With HSE06, we obtain for zinc-blende cadmium(II) telluride a calculated E_g of 1.54 eV. In the lab, it shows a band gap of 1.5 eV (sphalerite, at Γ). Calculations on a nanosheet of ordered HfSe₀.₇₅S₁.₂₅ with PBE yield a calculated E_g of 0.69 eV. Calculations on CrSi₂N₄ (space group P6₃/mmc) with r2SCAN yield a calculated E_g of 0.48 eV. Calculations on Pr₃Ga₅O₁₂ (space group Ia3̄d) with HSE06 (remark: 4f levels left out) yield a calculated E_g of 4.86 eV. With r2SCAN, we obtain for TiRh (space group P4/mmm) a calculated E_g of 0.00 eV. Experimentally, TiRh (phase not stated) has a band gap of 0 eV (a metal, no gap). Calculations on zinc-blende indium monophosphide with GW (G₀W₀@PBE) yield a calculated E_g of 1.17 eV. In experiments on it, the band gap is 1.35 eV (cubic (-43m)). Calculations on HfSe2 (space group R-3m) with DD-r²SCANH with spin-orbit coupling yield a calculated E_g of 1.12 eV. When HfSe2 (phase not stated) is measured, the band gap is 1.13 eV (single crystal, 298 K, indirect, E perpendicular to c, optical transmission). Calculations on tetradymite-type Sb₂Te₂Se with HSE06 yield a calculated E_g of 0.39 eV. In the lab, it shows a band gap of 0.34 eV (296 K, optical transmission). Calculations on Mg(SCN)2 (space group Pm) with HSE06 yield a calculated E_g of 3.03 eV. Calculations on CuNi2Si (space group Fm-3m) (on the lattice of LiNi2Si) with r²SCAN+rVV10 yield a calculated E_g of 0.00 eV. With HSE06+D3, we obtain for NbSeBr (space group R3m) a calculated E_g of 1.15 eV. With PBE, we obtain for Ca₂HfZrO₆ (space group Fm3̄m) a calculated E_g of 3.47 eV.